tetragonal ThMn2SiAs4 [I-42m]; r²SCAN; conduction-band density of states effective mass 0.41 m_e; minimum directional electron effective mass 0.30 m_e; maximum directional electron effective mass 0.51 m_e; splitting between the lowest and next conduction bands at the conduction band minimum 0.53 eV; DOS effective mass md* for holes 2.78 m_e; hole effective mass in the lightest direction 0.62 m_e
alpha-tin monoselenide; r2SCAN+rVV10; conduction-band density of states effective mass 0.43 m_e; minimum directional electron effective mass 0.17 m_e; maximum directional electron effective mass 0.50 m_e; splitting between the lowest and next conduction bands at the conduction band minimum 0.82 eV; DOS effective mass md* for holes 1.05 m_e; hole effective mass in the lightest direction 0.24 m_e; vs experimental value: hole mass = 0.35 m_e (photoemission)
monoclinic ZrGeTe3Se [P21/m]; r2SCAN+rVV10; conduction-band density of states effective mass 0.61 m_e; minimum directional electron effective mass 0.36 m_e; maximum directional electron effective mass 0.50 m_e; splitting between the lowest and next conduction bands at the conduction band minimum 0.70 eV; DOS effective mass md* for holes 0.90 m_e; hole effective mass in the lightest direction 0.28 m_e
orthorhombic LiSiON [Pca21]; r²SCAN; conduction-band density of states effective mass 0.51 m_e; minimum directional electron effective mass 0.48 m_e; maximum directional electron effective mass 0.55 m_e; splitting between the lowest and next conduction bands at the conduction band minimum 1.15 eV; DOS effective mass md* for holes 4.55 m_e; hole effective mass in the lightest direction 1.88 m_e